Calculated properties

Formula, Space group, System, Functional, Remark, Result, observed
Ca2P2S6, P21/c, -, r2SCAN, -, bulk modulus B 37 GPa, -
Rh(001) on SrHfO3(001) (orthorhombic perovskite structure), -, -, r2SCAN+rVV10 with HSE06 band edges, -, n-type Schottky barrier 2.34 eV, -
LaIrSn3, -, "film, in (100) orientation,, ~10 Å thick, indexed on the ordered crystal's axes, outermost Sn replaced by Al", BLYP, -, density of states N(E) averaged over approximately E_F ± 0.2 eV 0.550 states/eV per atom, -
TlIn2TiI6, "P1, triclinic", -, r2SCAN+U+rVV10, -, heat of formation -0.7 eV per atom, -
HfTa3Cr8, "P3m1, trigonal", -, r2SCAN, -, C11 373 GPa; C12 183 GPa; C13 176 GPa; C33 382 GPa; C44 61.0 GPa; C14 -0.4 GPa, -
In3PS3, "Pmn2_1, orthorhombic", 300 K, r2SCAN+rVV10, -, "a-axis lattice thermal conductivity of a single 100 nm grain 4.5 W/mK; κ_L along b in a single 100 nm grain 1.1 W/mK; single-grain lattice thermal conductivity κ_l (c axis, 100 nm grain) 1.7 W/mK", -
Ru2ZnSi, "Cmcm, orthorhombic", -, r2SCAN, -, free-carrier plasma energy without interband screening 5.63 eV; smallest eigenvalue of the unscreened plasma frequency tensor 5.24 eV; lowest plasmon frequency 1.92 eV; transparency bandwidth above the plasmon resonance 0.00 eV; total solar absorptance of an opaque surface 36 %; fraction of daylight transmitted by a 10-nm-thick film 39 %, -
SrAu2InAl, "I-4m2, tetragonal", -, r2SCAN, -, Bader volume averaged over Sr sites 19.6 Å^3; Bader volume averaged over Au sites 31.4 Å^3; Bader volume averaged over In sites 21.0 Å^3; Bader volume averaged over Al sites 12.8 Å^3, -
LaGaBi2, P6/mmm, -, r2SCAN+rVV10, -, heat of formation -0.7 eV per atom, -
ZrTaV2Ge2, "P4mm, tetragonal", -, optB86b-vdW, doubtful: it includes the strain energy of another functional's geometry, heat of formation -0.5 eV per atom, -
I41md TaP(001) on P21/c ZrO2(11-1), -, -, r2SCAN+rVV10, -, minimum atom–atom distance between film and substrate 2.09 angstrom; dipole-induced potential shift at the interface 0.894 eV, -
Fe3Pb(001) surface, "Pmmn, orthorhombic", -, r2SCAN, -, E_vac − E_F 4.3 eV, -
β-dicobalt diphosphate, -, -, r2SCAN+U+rVV10, -, bulk modulus B 146 GPa, -
Sr2SnSb2, "Immm, orthorhombic", lattice parameters set to Sr2SnBi2 values, r2SCAN, -, mean nearest-neighbour distance 3.319 angstrom; avg. NN distance at the Sb site (9 neighbors) 3.430 angstrom, -
Ag2HgSnS3Se, "Cm, monoclinic", "uniaxially strained by +2% along [010], zero transverse strain", r2SCAN, -, minimum optical phonon frequency ω_min at the Γ point (imaginary modes negative) 21.06 cm-1, -
La2ZnTi3O10, "I-4m2, tetragonal", -, r2SCAN, -, bulk modulus B 152 GPa, -
Ba2RhZrO6, "Fm-3m, cubic", -, r2SCAN, -, average net Bader charge per Ba atom 1.58 e; average net Bader charge per Rh atom 1.64 e; average net Bader charge per Zr atom 2.58 e; average net Bader charge per O atom -1.23 e, -
Cu4Zr7S16, "R3m, rhombohedral", "P incorporated on the S sublattice, 9b site (0.17, 0.83, 0.26)", r2SCAN with HSE06 band edges, -, trap level E_t − E_v (+1/0) 0.69 eV; trap depth E_c − E_t (+1/0) 0.40 eV; trap level E_t − E_v (0/−1) 0.77 eV; trap depth E_c − E_t (0/−1) 0.32 eV, -
Zr6RhGa, "R-3, rhombohedral", -, r2SCAN, -, average net Bader charge per Zr atom 0.65 e; average net Bader charge per Rh atom -2.34 e; average net Bader charge per Ga atom -1.57 e, -
LuCdSn, I4/mmm, -, r2SCAN, -, density of electronic states at ε_F 0.26 per eV per atom, -
Mo4ZrN4, "I4/m, tetragonal", -, PBEsol, -, density of states N(E) averaged over approximately E_F ± 0.2 eV 0.475 states/eV per atom, -
C2H12F6N2O6P2U2, P-1, "(-111) surface, ending in H over HF, from the bulk band edges", r2SCAN+rVV10, -, E_vac − E_CBM 3.8 eV, -
Sc3BrCl2I6, "Cm, monoclinic", -, r2SCAN+D3(BJ), doubtful, hole effective mass m_h* harmonically averaged over directions 1.810 m_e, -
UAu2, "Cmmm, orthorhombic", -, LDA, -, density of states N(E) averaged over approximately E_F ± 0.4 eV 1.679 states/eV per atom; largest on-site spin moment 2.014 μ_B, "UAu2 (P6/mmm): ordered moment = 1 μB (for U, 2 K, magnetometry and neutron diffraction)"